Experiment gives unstrained NbAs2 (C2/m) a band gap of 0 eV (a metal, no gap). At the HSE level, niobium diarsenide [C2/m, #12] ((001) plane strained biaxially by +1.5%) shows a calculated energy band gap of 0.0 eV.

According to r²SCAN, LaYPd₄ [F4̄3m, #216] has a V_zz at the La nucleus of 0.00 ×10²¹ V/m², a V_zz at the Y nucleus of 0.00 ×10²¹ V/m², a V_zz at the Pd nucleus of -11.4 ×10²¹ V/m², a (V_xx − V_yy)/V_zz at the Pd site of 0.00, a Pd quadrupolar coupling magnitude of 182 MHz and a Pd NQR frequency ν_NQR (highest line) of 54.6 MHz.

According to r2SCAN+rVV10, Na(110)/TaB(111) has an ideal work of separation of 1.36 J/m^2, a work of adhesion W_ad (at most 2γ_metal) of 0.53 J/m^2, a contact angle (CA) of 0 ° and an equilibrium interfacial distance d_0 of 2.33 Å.

At the r²SCAN level, La₂VIr₃P₄ [P4̄m2, #115] shows an iridium 5d occupation number per atom of 8.0, an occupied Ir 5d band centre relative to E_F of -3.38 eV, a phosphorus 3p occupation number per atom of 3.5 and an occupied P 3p band centre relative to E_F of -4.64 eV.

At the r2SCAN+U+rVV10 shifted to the HSE06 gap level, NaCrGe₂Cl₈ [P1̄, #2] shows a threshold energy for direct absorption of 1 per micrometer of 3.00 eV, a calculated E_onset − E_g of 0.00 eV, a threshold energy for direct absorption of 10 per micrometer of 3.13 eV, a 589 nm absorption coefficient due to k-conserving transitions of 0.00 per μm and a maximum theoretical PV efficiency for a 0.5-micrometer-thick absorber (direct absorption only) of 4.6 %.

At the vdW-DF3-opt1 level, LaInF₆ [Fm3̄m, #225] (+2% equibiaxial strain in (001), other strain components zero) shows a lowest zone-center optical phonon frequency (negative if imaginary) of 46.81 cm-1.

According to r²SCAN, Zn3TeO6 [C2/c] has a shear modulus of 54.7 GPa, a Young modulus of 145 GPa, a Poisson ratio (ν) of 0.32, a ρ_calc of 6.15 g/cm³, an inverse volume compressibility of 134 GPa and an A^U of 0.37.

At the r²SCAN level, Ni2GeSi [P21/m] (at 600 K) shows a force from third-order IFCs as % of that from second-order IFCs at classical thermal displacements of 26, a four-phonon share of heat-carrying phonon scattering in per cent of 8 and a percentage contribution of tunneling to thermal conductivity of 8.

According to r2SCAN+rVV10, AuNpI₅ [C2/c, #15] has a maximum spin moment within an atomic sphere of 3.17 μB and a ΔE (lowest non-altermagnetic order minus lowest altermagnetic order) of -0.7 meV per magnetic atom.

At the r²SCAN level, the (001) surface of ThPt2Ge2 [P4/nmm] (ending in Ge over 2 Pt) shows an E_vac − E_F of 4.5 eV.

At the r2SCAN+rVV10 level, a PtSeTe/SnS₂ van der Waals heterostructure (remark: unreliable, as it has next to no gap) shows an interlayer binding energy of 13.39 meV/Å^2, an interlayer distance d of 3.599 Å and an interface dipole Δ of -0.272 eV.

According to HSE06 + SOC, conduction-band electrons in BaSrTiO₄ [I4mm, #107] has a thermopower S with 1e+18 carriers/cm³ at 900 K of -635 μV/K, a thermopower S with 1e+19 carriers/cm³ at 900 K of -437 μV/K, a thermopower S with 1e+20 carriers/cm³ at 900 K of -239 μV/K and a thermopower S with 1e+21 carriers/cm³ at 900 K of -60 μV/K.

Experimentally, YAl2 (Fd-3m) has a formation enthalpy of -160.4 kJ/mol (Calvet calorimetry). According to r²SCAN, yttrium dialuminide [P6₃/mmc, #194] has a formation energy per atom of -0.6 eV per atom.

At the r2SCAN+rVV10 level, neptunium triiodide [Cmcm, #63] shows an elastic modulus c11 of 51.6 GPa, an elastic modulus c12 of 11.8 GPa, an elastic modulus c13 of 18.8 GPa, an elastic modulus c22 of 23.7 GPa, an elastic modulus c23 of 7.9 GPa and an elastic modulus c33 of 54.7 GPa.

According to r2SCAN + SOC, MgFe₂PdO₆ [R3, #146] has an orbital moment μ_L of Pd for spins parallel to the c axis of -0.003 μB and a Pd orbital moment for magnetization along the a axis of 0.004 μB.

At the r2SCAN+U level, Ba₂CoUO₆ [Fm3̄m, #225] shows a shear modulus of 50.1 GPa, a Young modulus of 132 GPa, a Poisson ratio (ν) of 0.32, a ρ_calc of 7.50 g/cm³, an inverse volume compressibility of 122 GPa and an A^U of 0.11.

At the r²SCAN level, Sc₆NiZn₅ [Cmmm, #65] shows a N(E_F) of 0.64 per eV per atom.

As measured, Pb3(AsO4)2 (P21/c) has a refractive index of 2.14 (at 589 nm). According to r2SCAN shifted to the HSE06 gap, Pb3(AsO4)2 [P21/c] has a refractive index along the b axis at 589 nm of 2.09, a n (λ = 589 nm, E at 28° to a) of 2.11 and a n at 589 nm along the indicatrix axis 53° from the crystallographic c axis of 2.14.

According to r²SCAN, Ba₆Pt₅O₁₅ [R32, #155] has a formation energy per atom of -1.8 eV per atom.

At the r2SCAN+rVV10 level, Bi7Sb [Cm] shows an average Bader volume of Bi of 35.0 Å^3 and an average Bader volume of Sb of 35.1 Å^3.

At the HSE level, a lead monovacancy in ordered PbZr₀.₂Ti₀.₈O₃ [Cmm2, #35] (Wyck. 2a, frac. coords. 0 0 0) shows a transition level ε(0/2−) measured from the VBM of 0.17 eV and a transition level ε(0/2−) measured down from the CBM of 3.03 eV.

At the r2SCAN+U level, CuNiFeF₆ [P4₂nm, #102] shows a conduction-band effective mass parallel to the ab plane of 9.5 m_e and an electron effective mass along the c axis of 4.2 m_e.

Experimentally, Ag2ZnSnS4 (I-42m) has a = 5.786, c = 10.829 Å (pirquitasite, stannite type). Experimentally, Ag2ZnSnS4 (pirquitasite, I-4) has a density of 4.822 g/cm³ (calculated from X-ray cell, X-ray diffraction). At the r²SCAN level, stannite-type silver zinc tin sulfide shows a lattice parameter along the a axis of 5.482 Å, a c-axis length of 12.20 Å, a ρ_calc of 4.783 g/cm³ and an avg. NN distance r_NN of 2.411 Å.

At the GGA-PBEsol level, a selenium substitutional on nitrogen (site 1 of 3) in BaHfWN₄ [P2₁/m, #11] (substitution level 1/16) shows a calculated widest DOS gap near the Fermi level E_F of 0.996 eV and a calculated ε(lowest unoccupied) − ε(highest occupied) of 0.098 eV.

At the r²SCAN level, UVN₂ [Pnma, #62] shows a total magnetic moment per atom of 0.0 Bohr magnetons per atom.

According to HSE, NbBO4 [I41/amd] (temperature: 300) has a HSE06 BTE lattice thermal conductivity κ_L in the best-conducting direction at 300 K of 49.65 W m⁻¹ K⁻¹, a directionally averaged lattice thermal conductivity κ_L of the isotopically pure crystal at 300 K from the HSE06 phonon BTE of 40.73 W m⁻¹ K⁻¹, a four-phonon scattering rate normalized to the total rate for heat-carrying phonons at 300 K (BTE at the HSE06 level) of 2.4 %, a Λ_50 at 300 K (phonon BTE, HSE06) of 109.8 nm, an aa component of the lattice thermal conductivity tensor at 300 K (phonon Boltzmann equation, DFT-HSE06) of 35.98 W m⁻¹ K⁻¹ and a lattice thermal conductivity κ_b at 300 K from HSE06 BTE calculations of 35.98 W m⁻¹ K⁻¹.

At the r2SCAN+rVV10 level, Co(0001)/SrO(001) (remark: this method failed a lab check: a work of adhesion's change between two substrates) shows an ideal work of separation of 1.00 J/m^2, a work of adhesion W_ad (at most 2γ_metal) of 1.00 J/m^2 and a contact angle (CA) of 127 °.

According to r2SCAN+rVV10 shifted to the HSE06 gap, SrSiAs2 [I-42d] has a long-wavelength index of refraction of 3.08, an optical dielectric constant of 9.46, a refractive index at 589 nm of 3.57, a birefringence Δn at long wavelengths of 0.298, a birefringence value (Δn) at λ = 589 nm of 0.286 and a threshold energy for direct absorption of 1 per micrometer of 2.16 eV.

At the r²SCAN level, CaPd6Ge4 [P-6m2] shows a N(E_F) of 0.29 per eV per atom.

At the r²SCAN level, ZrCuZn [P6̄2m, #189] shows a CIELAB lightness of 82, a colour parameter a* of -1, a b* coordinate in CIELAB colour space of 5 and a CIELAB chroma C* of 5.

At the r2SCAN+rVV10 level, MnFeSe₄ [P2/m, #10] shows an elastic modulus c44 of 12.2 GPa, an elastic modulus c55 of 12.8 GPa, an elastic modulus c66 of 38.0 GPa, an elastic modulus c15 of 7.6 GPa, an elastic modulus c25 of -7.8 GPa and an elastic modulus c35 of -0.3 GPa.

At the GGA-PBEsol level, ordered YIn₀.₅Al₀.₅S₃ [R3, #146] shows a lowest zone-center optical phonon frequency (negative if imaginary) of 76.45 cm-1, an average ε_∞ of 7.647, a directionally averaged long-wavelength refractive index of 2.765 and a linear birefringence (e-ray index minus o-ray index) of -0.001.